First-principles data

BiCu3S3 (P212121) by r2SCAN meta-GGA -> a-axis lattice constant 6.659 angstrom, lattice constant b 7.730 angstrom, c-axis lattice parameter 10.460 angstrom [measured: a = 6.716, b = 7.723, c = 10.395 Å (diffraction, on the paper's own axes)]
SrIn2As2O7 (R32) by r2SCAN meta-GGA (remark: has imaginary modes) -> high-frequency dielectric constant ε_∞ 3.12, index of refraction (n) 1.77, double refraction 0.099, sub-gap reflectivity R 0.077, electronic polarizability 22.3 Å³ per formula unit, highest polar longitudinal optical phonon frequency 891 cm^-1